Computed values

InN (space group F-43m), gap: HSE06, wavelength: 193, period: 100, width: 30, height: 150 / an index that was given by hand (remark: with an index that was given by hand) / wire-grid polarisation extinction ratio for 193 nm light 40.5 dB / wire-grid transmission for the passed polarisation at 193 nm 27 % / n (film, λ = 193 nm) 2.25 / film extinction coefficient at 193 nm 1.29
Ca3Ga3Ge2 (space group Cmcm) / r2SCAN / real part of the relative permittivity at 633 nm 8.7 / imaginary part of the dielectric constant at a wavelength of 633 nm 17
In5GaP3Sb3 (space group P3m1), +1.2% uniaxial strain along [0001] / SG4 / E(ε) − E(0) 1.135 meV/atom / uniaxial tensile stress (negative in compression) 1.056 GPa
Li2ZnSiSe4 (space group Pc) / r2SCAN / volume per atom 22.8 Å³/atom
SrOsF6 (space group P-1) / r2SCAN shifted to the HSE06 gap / theoretical absorption onset energy minus bandgap 1.35 eV / absorption threshold for vertical transitions at α = 10 μm⁻¹ 6.56 eV / direct optical absorption coefficient α at λ = 589 nm 0.00 per μm / ideal solar cell efficiency for a 0.5 μm thick absorber with direct absorption only 1.5 %
IrAuSn2 (space group P-3m1) / r2SCAN / phonon energy at which the cumulative resistivity at 77 K reaches 50% of its total 7.7 meV
Li2MgZnH6 (space group R3) / HISS / B_0 47 GPa
wurtzite AlN, C_N-Ge_Al associate / PBE0 / (1+/0) donor level above the valence band 1.26 eV / (0/2-) transition level above the valence band 5.79 eV
ramsdellite-type TiO2, (100) biaxial strain, ε = +1% / r2SCAN / volume per atom 11.5 Å³/atom; vs experiment: unstrained TiO2 (Pnma): volume 11.43 Å³/atom (diffraction)
Ba2CaPd4Bi3 (space group P-4m2) / r2SCAN+rVV10 / mass density 8.68 g/cm3
Ge/Ge0.25Si0.75 heterostructure grown on Ge0.25Si0.75(110) / HSE06+SOC / electron barrier from Ge into Ge0.25Si0.75 -0.204 eV / hole barrier from Ge into Ge0.25Si0.75 0.807 eV / theoretical band gap E_g of Ge 0.432 eV / theoretical band gap E_g of Ge0.25Si0.75 1.035 eV
Ca3Ag8In (space group R3m) / r2SCAN / mean Bader charge on calcium atoms 1.37 e / mean Bader charge on silver atoms -0.49 e / mean Bader charge on indium atoms -0.17 e